Simulation summary

When LaGeI in P-3m1 is calculated with DFT-PBE, the volume is 35.8 Å³/atom.

When CoTiNb2S6 in P6322 is calculated with DFT-r2SCAN, the volume is 17.4 Å³/atom.

When Sc2TcSi in Fm-3m is calculated with DFT-r2SCAN, the volume is 16.9 Å³/atom.

We ran r2SCAN+U on Li2Sr2MnO4F3 in P-42_1m and found that its volume is 13.4 Å³/atom.

When NaGa2H7 in C2 is calculated with DFT-r2SCAN, the volume is 14.4 Å³/atom.

We ran DFT-r2SCAN on Ti2NbCN2 in I4/mmm and found that its volume is 10.1 Å³/atom.

When zinc aluminate spinel is calculated with PET-OMAD-S (machine-learned potential), the volume is 9.5 Å³/atom. Measurements on it find a volume of 9.44 Å³/atom (diffraction).

We ran DFT-PBE on AuCu3-type YSn3 and found that its volume is 26.2 Å³/atom.

We ran r2SCAN+D4 on GaAlNP in R3m (at 2.5 GPa) and found that its volume is 14.7 Å³/atom.

We ran DFT-r2SCAN on InGaS3 in R3m and found that its volume is 22.7 Å³/atom.

We ran DFT-r2SCAN on Ti2NiSn in P-4m2 and found that its volume is 17.1 Å³/atom.

When RuMg in P-6m2 is calculated with DFT-r2SCAN, the volume is 15.1 Å³/atom.